Simulation summary

Experimentally, FeBaO3 (Pm-3m) has a saturation moment per atom of 0.7 μB (cubic perovskite, powder, in a saturating field, magnetisation). According to DFT (PBEsol), cubic perovskite FeBaO3 has a net magnetization of 0.71 μB per atom.
According to Eliashberg theory (on r²SCAN's linear response, with PBEsol's spin-orbit correction), Ta2N [P-31m] has a γ (r2SCAN, with SOC correction if any) of 3.03 mJ/(mol K²), a superconducting transition temperature from anisotropic Eliashberg theory in r2SCAN, including any correction for spin-orbit coupling of 0.5 K, an electron-phonon coupling strength of 0.42, an isotropic Eliashberg Tc of 0.5 K, a defect-free London length λL calculated with r2SCAN, including the spin-orbit correction if any of 61 nm and a clean-limit coherence length (r2SCAN, with any SOC correction) of 1055 nm.
According to r²SCAN+rVV10, CaMg5Sb4 [P-3m1] has an incompressibility of 46 GPa.
At the r2SCAN meta-GGA level, monoclinic RhZr4Sc [C2/m] shows an E_f of -0.26 eV/atom.